First-principles data

crystal & space group & system & measured & functional & remark & result \\
\hline
SrCoCuZn & R3m, #160 & - & - & DFT (PBEsol) & - & frequency of the lowest Γ-point optical mode (negative values denote imaginary frequencies) 66.69 cm⁻¹ \\
Ca$_2$InPN$_4$ & Pmn2$_1$, #31 & - & - & DFT (r2SCAN) & doubtful & mean clamped-ion dielectric constant 5.243; mean long-wavelength refractive index 2.290 \\
Au$_2$ZnSn$_2$ & P2$_1$/m, #11 & - & - & DFT (r2SCAN) & - & number of 5d electrons per gold atom in filled states 9.7; Au 5d-band center vs. E$_F$ (occupied states) -5.11 eV; number of 3d electrons per zinc atom in filled states 10; Zn 3d-band center vs. E$_F$ (occupied states) -7.83 eV; number of 5s electrons per tin atom in filled states 1.7; Sn 5s-band center vs. E$_F$ (occupied states) -6.97 eV \\
Fe$_2$BP$_3$O$_{12}$ & P6$_3$/m, #176 & at the r2SCAN+U geometry & - & hybrid DFT (HSE06) & - & calculated energy band gap 4.09 eV \\
tribarium silicate & P$\bar{4}$3m, #215 & electrons as charge carriers & - & r2SCAN + SOC & - & thermoelectric power at room temperature and a carrier density of 1e+18 cm⁻³ -386 uV/K; thermoelectric power at room temperature and a carrier density of 1e+19 cm⁻³ -197 uV/K; thermoelectric power at room temperature and a carrier density of 1e+20 cm⁻³ -60 uV/K \\
β-PtO2 & Pnnm & -3% uniaxial strain along [001] & - & AM05 & - & strain energy E$_s$ 10.64 meV/atom; uniaxial stress σ (positive in tension) -10.18 GPa \\
carbon dioxide & P4$_2$/mnm, #136 & 4 GPa & CO2 (Pa-3) at ambient pressure: volume 14.82 Å³/atom (150 K, diffraction) & DFT (LDA) & - & cell volume per atom 10.1 Å³ per atom \\
FeCo$_4$Ge & C2/m, #12 & - & - & DFT (r2SCAN) & - & electric field gradient V$_{zz}$ at Fe 3.11 ×10²¹ V/m²; asymmetry parameter η of the Fe EFG tensor 0.22; electric field gradient V$_{zz}$ at Ge 4.49 ×10²¹ V/m²; asymmetry parameter η of the Ge EFG tensor 0.47; modulus of the germanium nuclear quadrupole coupling e²Qq/h 21.3 MHz; highest Ge NQR frequency 3.49 MHz \\
LaY$_5$N$_6$ & C2/m, #12 & - & - & DFT (r2SCAN) & - & energy above the ground-state hull 35 meV/atom; E$_{coh}$ per atom 6.29 eV per atom; density 6.02 g/cm3 \\
C18H14AuCl2PS & P-1 & - & - & r2SCAN+rVV10 & - & cell volume per atom 11.7 Å³ per atom \\
Pt$_5$InSb & P4/mmm, #123 & - & - & DFT (r2SCAN) & - & reflectance at a wavelength of 450 nm 63 %; reflectance at a wavelength of 550 nm 68 %; reflectance at a wavelength of 633 nm 66 %; reflectance at a wavelength of 650 nm 66 % \\
BaZrAs2 & R-3m & - & - & r2SCAN+rVV10 & - & bulk modulus K 70 GPa \\